{"compound": "GdYBiO2", "space_group": "I4mm", "method": "DFT (r2SCAN)", "energy above hull (E_hull) [meV atom⁻¹]": 0.0, "E_coh [eV/atom]": 6.12, "DOS at the Fermi level [per eV per atom]": 0.12, "bare electronic specific heat coefficient γ [mJ/(mol K²)]": 1.45, "density [g/cm3]": 7.89, "DFT+SOC formation energy [eV/atom]": -2.903}
{"compound": "ZrMoAl", "space_group": "Amm2, #38", "method": "DFT (r2SCAN)", "energy above hull (E_hull) [meV atom⁻¹]": 22, "E_coh [eV/atom]": 5.34, "DOS at the Fermi level [per eV per atom]": 0.85, "bare electronic specific heat coefficient γ [mJ/(mol K²)]": 6.00, "density [g/cm3]": 6.63}
{"compound": "NbV4Fe5", "space_group": "P4/mmm", "system": "(110) surface, 4.0 Å film", "method": "PBEsol+DMFT", "electronic specific heat coefficient [mJ/(mol K²)]": 30.35}
{"compound": "Ti2MoIr", "space_group": "Fm-3m, #225", "method": "DFT (PBEsol)", "frequency of the lowest Γ-point optical mode (negative values denote imaginary frequencies) [1/cm]": 176.4, "direction-averaged CLTE at room temperature [10⁻⁶/K]": 6.676, "mean Gruneisen parameter ⟨γ⟩ (300 K)": 1.720, "C_p at room temperature [J/(mol K)]": 94.64, "S_298.15 [J/(mol K)]": 114.32}
{"compound": "Y4MgRuCu2", "space_group": "R-3m", "method": "DFT (r2SCAN)", "energy above hull (E_hull) [meV atom⁻¹]": 61, "E_coh [eV/atom]": 4.24, "DOS at the Fermi level [per eV per atom]": 0.70, "bare electronic specific heat coefficient γ [mJ/(mol K²)]": 13.20, "density [g/cm3]": 5.72}
{"compound": "Co(BF4)F", "space_group": "C2/c, #15", "method": "r2SCAN+U", "phonon entropy at 50 K [J/(mol K)]": 18.2, "phonon entropy at 100 K [J/(mol K)]": 51.1, "phonon entropy at 200 K [J/(mol K)]": 109.2, "phonon entropy at 298 K [J/(mol K)]": 154.7, "phonon entropy at 600 K [J/(mol K)]": 254.1, "phonon entropy at 1000 K [J/(mol K)]": 337.4}
{"compound": "NbFeAs", "space_group": "Pnma", "method": "DFT (r2SCAN)", "energy above hull (E_hull) [meV atom⁻¹]": 135, "E_coh [eV/atom]": 5.05, "DOS at the Fermi level [per eV per atom]": 0.55, "bare electronic specific heat coefficient γ [mJ/(mol K²)]": 3.93, "density [g/cm3]": 8.44}
{"compound": "Sc3Ni8Al", "space_group": "R3m, #160", "method": "DFT (r2SCAN)", "energy above hull (E_hull) [meV atom⁻¹]": 18, "E_coh [eV/atom]": 4.88, "DOS at the Fermi level [per eV per atom]": 0.81, "bare electronic specific heat coefficient γ [mJ/(mol K²)]": 23.0, "density [g/cm3]": 6.73}
{"compound": "CdBeSe2", "space_group": "Cm, #8", "method": "DFT (r2SCAN)", "heat capacity at constant volume (50 K) [J/(mol K)]": 30.0, "heat capacity at constant volume (100 K) [J/(mol K)]": 56.4, "heat capacity at constant volume (200 K) [J/(mol K)]": 80.0, "heat capacity at constant volume (298 K) [J/(mol K)]": 89.2, "heat capacity at constant volume (600 K) [J/(mol K)]": 96.8, "heat capacity at constant volume (1000 K) [J/(mol K)]": 98.8}
{"compound": "CuAl2-type FeGe2", "system": "+1.5% shear strain between [110] and [001]", "method": "PBEsol+DMFT", "electronic specific heat coefficient [mJ/(mol K²)]": 25.032}
{"compound": "NbAs", "space_group": "Pnma, #62", "method": "PBEsol+DMFT", "electronic specific heat coefficient [mJ/(mol K²)]": 2.108, "experiment": "NbAs (I41md): Sommerfeld coefficient = 0.09 mJ/(mol K²) (below 7 K, by thermal relaxation calorimetry, on three single crystals together)"}
{"compound": "Y4RuRh", "space_group": "C2/c, #15", "method": "DFT (r2SCAN)", "energy above hull (E_hull) [meV atom⁻¹]": 19, "E_coh [eV/atom]": 5.19, "DOS at the Fermi level [per eV per atom]": 0.63, "bare electronic specific heat coefficient γ [mJ/(mol K²)]": 8.94, "density [g/cm3]": 6.15}
{"compound": "Mg3Ga2Sn2", "space_group": "C2/m", "method": "DFT (r2SCAN)", "energy above hull (E_hull) [meV atom⁻¹]": 90, "E_coh [eV/atom]": 2.56, "DOS at the Fermi level [per eV per atom]": 0.29, "bare electronic specific heat coefficient γ [mJ/(mol K²)]": 4.76, "density [g/cm3]": 4.60, "DFT+SOC formation energy [eV/atom]": -0.089}
{"compound": "Ti10ON", "space_group": "P-1", "method": "PBEsol+DMFT", "electronic specific heat coefficient [mJ/(mol K²)]": 28.97}
{"compound": "HfCu2Ga3", "space_group": "Cmmm, #65", "method": "DFT (r2SCAN)", "energy above hull (E_hull) [meV atom⁻¹]": 85, "E_coh [eV/atom]": 4.02, "DOS at the Fermi level [per eV per atom]": 0.31, "bare electronic specific heat coefficient γ [mJ/(mol K²)]": 4.38, "density [g/cm3]": 9.53, "DFT+SOC formation energy [eV/atom]": -0.239}
{"compound": "WV2C3", "space_group": "Amm2", "method": "PBEsol+DMFT", "electronic specific heat coefficient [mJ/(mol K²)]": 16.242}